Computed values

Crystal & Symmetry & Case & Theory & Remark & Result & lab value \\
\hline
tetragonal Li₄Au₂InAl & P4̄m2 & - & r2SCAN meta-GGA & - & L* value 94; CIE a* -4; colour coordinate b* 15; C* value in CIELAB color space 16 & - \\
tetragonal W₂B(101)/rhombohedral BaSiF₆(112̄0) interface & - & - & r2SCAN+rVV10 & this method failed a lab check: work of separation & work of separation 0.646 J/m^2 & - \\
tetragonal ZrH₂(101)/tetragonal PbTiO₃(100) interface & - & - & r2SCAN+rVV10 & this method failed a lab check: work of separation & work of separation 1.87 J/m^2 & - \\
Ba2InF7 & P212121 & - & r2SCAN meta-GGA & - & enthalpy of formation -3.68 eV per atom & - \\
chalcopyrite InGaP₂ & I4̄2d & Mg dopant on a Ga site, in the growth environment that most promotes this defect & r2SCAN with HSE06 band edges & - & formation energy for EF in the middle of the band gap 0.38 eV & - \\
tetragonal Ti₃Rh₂Pd & P4/mmm & - & r2SCAN meta-GGA & - & elastic constant C11 277 GPa; elastic constant C12 107 GPa; elastic constant C13 150 GPa; elastic constant C33 260 GPa; elastic constant C44 67.2 GPa; elastic constant C66 45.9 GPa & - \\
cubic Au₇Pb & Fm3̄m & - & r2SCAN meta-GGA & - & average volume per atom 18.8 A^3/atom & - \\
HfNi₂Ga–SiGe(001) interface & - & - & r2SCAN with HSE06 band edges & this method failed its lab check & n-type Schottky barrier height 0.53 eV; p-type Schottky barrier height 0.50 eV & - \\
trigonal LaNb₇O₁₉(011̄2) surface & P321 & - & r2SCAN meta-GGA & - & surface energy 1.16 J/m^2 & - \\
trigonal CaLaAgF₆ & P3 & - & r2SCAN meta-GGA & - & theoretical band gap 4.00 eV & - \\
monoclinic NiMnSc₂O₆ & P2₁/c & - & r2SCAN+U and HSE06 & - & static dielectric constant ε0 20.2 & - \\
triclinic C₅₂H₃₂N₆ & P1̄ & - & rVV10 & - & b 8.666 Å; unit-cell edge length c 14.50 Å; ρ_calc 1.352 g/cm³; mean nearest-neighbour distance 1.171 Å; shortest N–neighbor distance in the first coordination shell 1.332 Å; maximum distance from N to its first-shell neighbors 1.432 Å & a = 8.654, b = 8.868, c = 14.316 Å (single crystal, 295 K, single-crystal X-ray diffraction, on the paper's own axes) \\